DFT results

Sr₂CuO₂I₂ (I4/mmm, no. 139) by r²SCAN+rVV10 (remark: without LO-TO splitting) → top zone-centre optical mode 453 cm-1
CoPt (P4/nmm), on the lattice of RuPt by DFT-PBEsol (remark: without LO-TO splitting) → top zone-centre optical mode 199 cm-1
Co3Al2Si (P4/mmm) by SevenNet-0 (machine-learned potential) (remark: without LO-TO splitting) → top zone-centre optical mode 363 cm-1
V₅Ru (Cmmm, no. 65), under biaxial strain of -1.5% in the (100) plane by DFT-PBEsol (remark: without LO-TO splitting) → top zone-centre optical mode 321 cm-1
MgCdO2 (R3m) by DFT-r2SCAN (remark: without LO-TO splitting) → top zone-centre optical mode 567 cm-1
Y₅Pt₄ (C2/m, no. 12) by MACE-MPA-0 (machine-learned potential) (remark: without LO-TO splitting) → top zone-centre optical mode 156 cm-1
Co₂Zn₂Si (P-3m1, no. 164) by DFT-HSE06 (remark: without LO-TO splitting) → top zone-centre optical mode 393 cm-1
fluorite CdF2 (Fm-3m) by r²SCAN0 (remark: without LO-TO splitting) → top zone-centre optical mode 320 cm-1 [experiment: highest zone-centre phonon = 315 cm⁻¹ (300 K, Raman scattering)]